Simulation summary

C16H28Cl2N4PdS2 in P-1 by r2SCAN+rVV10 -> bulk modulus 12 GPa
BaCuF6 in P-1, triclinic by r²SCAN -> bulk modulus 46 GPa
Ba5Al5Si in P-6m2, hexagonal by r²SCAN -> bulk modulus 33 GPa
La2GaAl3 in Pmm2, orthorhombic by r²SCAN -> bulk modulus 66 GPa
Nb2Cr2Mn2Ga3C3 in C2/c, monoclinic by r²SCAN -> bulk modulus 142 GPa
C14H18Cl2N2O2 in P-1, triclinic by r2SCAN+rVV10 -> bulk modulus 17 GPa
HgZn4Te5 in P3m1, trigonal by GGA-PBEsol -> bulk modulus 48 GPa
Gd2Co2Si5Ge in Amm2, orthorhombic by MACE-MPA-0 (machine-learned potential) -> bulk modulus 126 GPa
LaPtNi4 in Cmmm, orthorhombic by GGA-PBEsol -> bulk modulus 165 GPa
Rh3Ir2Pd in P4/mmm, tetragonal by r²SCAN -> bulk modulus 286 GPa
BaDyFe2O5 in Pmma, orthorhombic by r2SCAN+U -> bulk modulus 142 GPa
CaSc5Pt6 in Cmmm by r²SCAN -> bulk modulus 131 GPa
orthorhombic LaGaO3 in Pnma by PBE+D3, under hydrostatic pressure -> bulk modulus 162 GPa [observed: bulk modulus = 165 GPa (second-order Birch-Murnaghan fit to published V-P data)]
SrRhGa2 in Cmcm, orthorhombic by r²SCAN -> bulk modulus 62 GPa
LaIr2GeSi in I4mm by r²SCAN -> bulk modulus 149 GPa
RhAsSe in P213, cubic by r²SCAN -> bulk modulus 143 GPa
La2MoMnSi2C in Cm, monoclinic by r²SCAN -> bulk modulus 72 GPa
TaCu6Ga4Al2 in Immm, orthorhombic by r²SCAN -> bulk modulus 142 GPa
NaAg2Cu2Fe5Se10 in I-4, tetragonal by r2SCAN+U -> bulk modulus 56 GPa
Sn2GeAsP2 in Fmm2, orthorhombic by r²SCAN -> bulk modulus 68 GPa
La2Ni7 in P63/mmc by r²SCAN -> bulk modulus 131 GPa
Sc2Te3 in Immm by GGA-PBEsol -> bulk modulus 35 GPa
PuP2S6 in P42/m, tetragonal by r2SCAN+rVV10 -> bulk modulus 24 GPa
InGaP2 in P3m1, 1 + 1 superlattice by HSE -> bulk modulus 80 GPa